HSE06 predicts that MgNa2SnS4 in P-42m (on the lattice of MgAg2SnS4) (remark: doubtful: two programs disagree under PBEsol) has a mh* (harmonic average over directions) of 1.761 m_0. PBEsol predicts that PtS in P4_2/mmc (-4.5% biaxial strain parallel to (100)) has a mean atomic volume of 17.4 Å3/atom. As measured, unstrained PtS (P42/mmc) has a volume of 18.36 Å³/atom (diffraction). r2SCAN+rVV10 predicts that monoclinic MoTe2(001) on top of cubic ZnTe(110) has a shortest interfacial contact distance of 3.84 Å and an interface dipole barrier of 0.0427 eV. r²SCAN predicts that LaMn4Al8 in I4/mmm has a calculated band-gap energy of 0.00 eV. r2SCAN+rVV10 gives cubic BaF2(111) on top of cubic Mo(111) (remark: an idealized interface; this method failed its lab check) a frozen-ion A/C of the interface of -1.6 m²/F and an additional equivalent oxide thickness (EOT) with clamped ions of -0.6 Å. r²SCAN predicts that Lu2Mg in P6_3/mmc has a mean atomic volume of 27.1 Å3/atom. r²SCAN predicts that Zr5Mn in Cmmm has a single-crystal elastic constant C11 of 181 GPa, a single-crystal elastic constant C12 of 69.6 GPa, a single-crystal elastic constant C13 of 66.5 GPa, a single-crystal elastic constant C22 of 176 GPa, a single-crystal elastic constant C23 of 64.7 GPa and a single-crystal elastic constant C33 of 198 GPa. r²SCAN gives a (1 -1 0)-oriented surface of Sr16Cu8O23 in P-1 (terminated by Sr8O8 over Cu8O7) a vertical relaxation of surface strontium (negative towards the centre of the slab) of 0.00 Å and a vertical relaxation of surface oxygen (negative towards the centre of the slab) of -0.02 Å.